Q: What does r²SCAN+rVV10 give for SrN2Br2 (C2/m)?
A: The volume is 32.3 Å³/atom.

Q: What does HSE06 give for Ti4PAsBiSb (P2/m) (ε_biax = -3% in the (001) plane)?
A: The volume is 18.3 Å³/atom.

Q: What does HSE06 give for GaIn2As2Sb (P3m1)?
A: The volume is 28.8 Å³/atom.

Task: estimate the r2SCAN result for Sr3Ga2O6 (P21).
Answer: volume 16.2 Å³/atom

Q: What does TM give for BaMgAsBr (P4/nmm)?
A: The volume is 28.5 Å³/atom.

Task: estimate the PET-MAD-S 1.6 (machine-learned potential) result for Zr3MoIn2C2 (P3m1).
Answer: volume 17.4 Å³/atom

Q: What does optB88-vdW give for Ag2H6P2IBr (Pm)?
A: The volume is 18.2 Å³/atom.

Q: What does PET-MAD-S 1.6 (machine-learned potential) give for α-GaN (ε_biax = +1% in the (10-10) plane)?
A: The volume is 11.5 Å³/atom.
As measured, unstrained GaN (P63mc) has a volume of 11.52 Å³/atom (diffraction).